Simulation summary

| Compound | Symmetry | System | Theory | Volume [Å³/atom] | measured |
|---|---|---|---|---|---|
| Ga5Al4 | I4/mmm | - | r2SCAN | 16.7 | - |
| L12 Pd3Pb | - | - | r2SCAN | 16.9 | volume 16.16 Å³/atom (diffraction) |
| monoclinic WMoSSe3 | P2/m | - | MACE-MPA-0+D3(BJ) (machine-learned potential) | 19.9 | - |
| cubic Nb3Rh | Pm-3n | uniaxial strain ε = -0.5% along [110] | r2SCAN | 17.0 | unstrained Nb3Rh (Pm-3n): volume 16.73 Å³/atom (diffraction) |
| Hf2PtAu6 | C2/m | - | r2SCAN | 17.9 | - |
| MgGeZnSe3 | P3m1 | at 0.5 GPa | r²SCANh | 20.4 | - |
| orthorhombic MoNi | Pmma | - | SevenNet-0 (machine-learned potential) | 13.3 | - |
| TaNbMo8 | Cmmm | +1% biaxial strain in the (001) plane | MACE-MPA-0 (machine-learned potential) | 16.3 | - |
| monoclinic CuAuZn4 | C2/m | - | r2SCAN | 15.1 | - |
| orthorhombic Sr2La6Cu3TiO16 | Cmmm | - | r²SCAN+U | 13.6 | - |
| orthorhombic Zr2Cu4SiGe3 | Amm2 | - | r2SCAN | 15.1 | - |
| BaV3Rh5 | C2/m | - | r2SCAN | 18.6 | - |